Calculated properties

- orthorhombic CuLiSbO4 in Imma: HSE06 calculated least direct gap 3.39 eV, calculated band gap with spin-orbit coupling 3.33 eV
- monoclinic CdAsCl in P2_1/m: HSE06 calculated least direct gap 1.09 eV, calculated band gap with spin-orbit coupling 0.72 eV
- cubic WMnPb2O6 in Fm-3m: HSE06 calculated least direct gap 2.51 eV, calculated band gap with spin-orbit coupling 2.09 eV
- CdI2-type MnI2: HSEsol calculated least direct gap 3.64 eV [measured: MnI2 (P-3m1): band gap 4.4 eV (film, 1 layer, scanning tunnelling microscopy and spectroscopy)]
- trigonal IrPt2RbSe6 in P-31m: HSE06 calculated least direct gap 2.13 eV
- monoclinic Zn3Li2P2H2 in P2_1: r2SCAN calculated least direct gap 2.36 eV
- orthorhombic Sn3HgCs2S8 in P2_12_12_1, r2SCAN+rVV10 optimized structure: an optimally tuned hybrid with spin-orbit coupling calculated least direct gap 3.20 eV [measured: band gap 2.72 eV (orthorhombic)]
- Ru2Re(NH3)10Cl10 in C2/m: r2SCAN+rVV10 calculated least direct gap 0.77 eV, calculated band gap with spin-orbit coupling 0.74 eV
- cubic Ca6CBi2 in Fm-3m: r2SCANh calculated least direct gap 1.35 eV, density 4.30 g/cm³, energy above competing phases 12 meV/atom
- rhombohedral RuNiCl6 in R3: r2SCAN+U+rVV10 calculated least direct gap 0.25 eV
- monoclinic CaPO3 in P2_1/c: HSE06 calculated least direct gap 7.04 eV, calculated band gap with spin-orbit coupling 6.96 eV
- trigonal Pt2TlS3 in P-3m1: HSE06 calculated least direct gap 1.59 eV, calculated band gap with spin-orbit coupling 1.51 eV, calculated least direct gap with spin-orbit coupling 1.52 eV